DFT results

Crystal & Symmetry & System & Method & Remark & Result & experiment \\
\hline
NiSi$_2$ (nickel disilicide) & #225 & at a pressure of 10 GPa & DFT (PBE) & - & volume per atom 12.7 Å3/atom & NiSi2 (Fm-3m) at ambient pressure: volume = 13.17 Å³/atom (diffraction) \\
PdAgLiI$_6$ & #149 & - & r2SCAN+rVV10 & - & magnetization M 0.00 Bohr magnetons per atom & - \\
LuRbSe$_2$ & #166 & - & DFT (LDA) & doubtful: it includes the strain energy of another functional's geometry & formation energy -1.71 eV atom⁻¹ & - \\
CdAs$_2$ (cadmium diarsenide) & #98 & - & r2SCAN+rVV10 & - & bulk modulus B$_0$ 48 GPa & - \\
T2-Al$_2$MgC$_2$ & - & at a pressure of 4 GPa & DFT (PBEsol) & - & a-axis length 3.351 Å; unit-cell edge length c 5.694 Å; density ρ 3.067 g/cm3; mean NN distance 2.085 Å; min. Mg–1NN distance 2.461 Å; longest center-to-vertex distance in the Mg coordination polyhedron 2.775 Å & Al2MgC2 (P-3m1) at ambient pressure: a = 3.368 Å \\
PdRaN$_2$ & #10 & - & DFT (r2SCAN) & - & frequency of the highest optical mode at q = 0 neglecting LO–TO splitting 1379 cm^-1 & - \\
Na$_2$TeO$_3$ (disodium tellurite) & #9 & - & r2SCAN, for one domain at 0 K & - & magnitude of the longitudinal piezoelectric coefficient d$_{33}$ along c 15.2 pC/N & - \\
Cu$_2$AlPt & #119 & - & DFT (PBE) & - & formation energy -0.51 eV atom⁻¹ & - \\
InP (indium(III) phosphide) & - & (001) biaxial strain, ε = +1% & hybrid DFT (HSE06) & - & computed smallest direct gap 1.212 eV & unstrained InP (cubic (-43m), F-43m): band gap = 1.35 eV \\
PuCo3B2 & P6/mmm & - & PBEsol, harmonic & - & minimum PBEsol ω$_{opt}$ at Γ (< 0 if imaginary) 120 cm^-1; ω$_{max}$(Γ) (PBEsol, no NAC) 656 cm^-1; lowest cell-doubling zone-boundary phonon frequency from PBEsol (imaginary frequencies given as negative) 42 cm^-1; most negative imaginary-mode wavenumber calculated with the PBEsol functional (0 if none) 0 cm^-1; highest phonon frequency calculated with PBEsol 716 cm^-1; average phonon frequency (PBEsol) 294 cm^-1 & - \\
Mg$_3$LuRbSe$_5$ & #160 & - & r2SCAN+rVV10 & - & volume per atom 27.2 Å3/atom & - \\
Nb$_3$Ta$_2$ & #166 & - & DFT (PBE) & - & electronic density of states near the Fermi level (within about 0.2 eV) 1.279 states/eV per atom & - \\
HgKF$_3$ & #161 & - & r2SCAN with spin-orbit coupling & - & r2SCAN spin splitting at the conduction band minimum 0.000 meV; VBM spin splitting (r2SCAN) 5 meV; r2SCAN Rashba coefficient α$_R$ at the CBM 0.00 eV Å; Rashba parameter at the VBM (r2SCAN) 0.11 eV Å; ΔE$_{valley}$ (VBM, r2SCAN) 0.000 meV & - \\
BiSn$_2$Ca & #123 & - & DFT (PBE) & - & density ρ 7.01 g/cm3; E$_{compound}$ − E$_{competing}$ phases 25 meV per atom; atomization energy per atom 3.07 eV atom⁻¹; DOS(E$_F$) 0.65 per eV per atom & - \\
Ba2HgTeO6 & I4/m & - & r2SCAN+rVV10, averaged at 300 K & - & avg. m$_h$* 1.30 mₑ & - \\
D022 tantalum trialuminide & - & - & DFT (PBE) & - & electronic density of states near the Fermi level (within about 0.2 eV) 0.163 states/eV per atom; Fermi velocity averaged over the Fermi surface 3.406 10⁵ m/s; directionally averaged bare plasma frequency 1.921 eV; in-plane Drude plasma frequency 1.877 eV; c-axis unscreened plasma energy 2.007 eV; mean ρ$_0$ × λ over crystal directions 51.69 10⁻¹⁶ Ω m² & - \\